First-principles data

## Y2CoGa in P4/mmm
DFT-r2SCAN results
largest sphere-integrated spin magnetic moment: 1.59 Bohr magnetons

## Sr2CoPdIn4 in Amm2
DFT-r2SCAN results
largest sphere-integrated spin magnetic moment: 1.69 Bohr magnetons

## InTi6Zn in P4/mmm, #123
DFT-r2SCAN results
largest sphere-integrated spin magnetic moment: 0.68 Bohr magnetons
energy of the lowest competing magnetic order relative to the lowest altermagnetic order: -41 meV per magnetic atom

## HfZrFe2 in P4/mmm
DFT-r2SCAN results
largest sphere-integrated spin magnetic moment: 1.25 Bohr magnetons

## Ba3CaO9Os2 in P-3m1, #164
DFT-r2SCAN results
largest sphere-integrated spin magnetic moment: 1.14 Bohr magnetons

## CoSnZr in P-62m, #189
DFT-r2SCAN results
largest sphere-integrated spin magnetic moment: 1.33 Bohr magnetons
mean spin-splitting energy over the uppermost 1 eV of the occupied bands: 0.010 eV
average spin splitting in the lowest 1 eV of unoccupied states: 0.015 eV
maximum spin polarisation of the current: 0.0 %
energy of the lowest competing magnetic order relative to the lowest altermagnetic order: 30 meV per magnetic atom

## Cs3La2NpS6 in C2/m
r2SCAN+rVV10 results
largest sphere-integrated spin magnetic moment: 3.65 Bohr magnetons

## MnAgZn4 in P4/mmm
DFT-r2SCAN results
largest sphere-integrated spin magnetic moment: 3.84 Bohr magnetons

## CrCuSe4 in P21/c, #14
DFT-r2SCAN results
largest sphere-integrated spin magnetic moment: 2.86 Bohr magnetons
energy of the lowest competing magnetic order relative to the lowest altermagnetic order: -99 meV per magnetic atom

## Cl8Co2K3 in P-1, #2
r2SCAN+U+rVV10 results
largest sphere-integrated spin magnetic moment: 2.71 Bohr magnetons

## Sc6CrRu5 in Cmmm
DFT-r2SCAN results
largest sphere-integrated spin magnetic moment: 3.64 Bohr magnetons

## Mn4ScSi2 in Cmmm, #65
DFT-r2SCAN results
largest sphere-integrated spin magnetic moment: 3.31 Bohr magnetons

## GaGe5MgMn6 in Cm, #8
DFT-r2SCAN results
largest sphere-integrated spin magnetic moment: 3.31 Bohr magnetons

## Al2CoF9 in C2/m, #12
r2SCAN+U results
largest sphere-integrated spin magnetic moment: 3.20 Bohr magnetons

## Ba2CeO6Tc in Fm-3m, #225
DFT-r2SCAN results
largest sphere-integrated spin magnetic moment: 1.62 Bohr magnetons

## tetragonal iron(II) selenide
r2SCAN+rVV10 results
largest sphere-integrated spin magnetic moment: 3.05 Bohr magnetons

## Cl4CoLi2 in P2/m, #10
r2SCAN+U results
largest sphere-integrated spin magnetic moment: 2.68 Bohr magnetons
measured: Cl4CoLi2 (Cmmm): ordered moment 2.1 μB (for Co, 1.5 K, zero-field neutron powder diffraction)

## MnNbSe4Ti in P1, #1
DFT-r2SCAN results
largest sphere-integrated spin magnetic moment: 4.27 Bohr magnetons

## Br6SnU in P-1, #2
r2SCAN+rVV10 results
largest sphere-integrated spin magnetic moment: 1.96 Bohr magnetons

## Ag3NpCl7 in Cm
r2SCAN+U results
largest sphere-integrated spin magnetic moment: 2.90 Bohr magnetons

## CoCuF6Sr in C2, #5
r2SCAN+U results
largest sphere-integrated spin magnetic moment: 2.63 Bohr magnetons

## Cr3Ni2Rh6 in P-1, #2
DFT-r2SCAN results
largest sphere-integrated spin magnetic moment: 2.78 Bohr magnetons

## AgF6Zn in R-3, #148
DFT-r2SCAN results
largest sphere-integrated spin magnetic moment: 0.40 Bohr magnetons

## Fe2Rh3 in C2/m, #12
DFT-r2SCAN results
largest sphere-integrated spin magnetic moment: 3.24 Bohr magnetons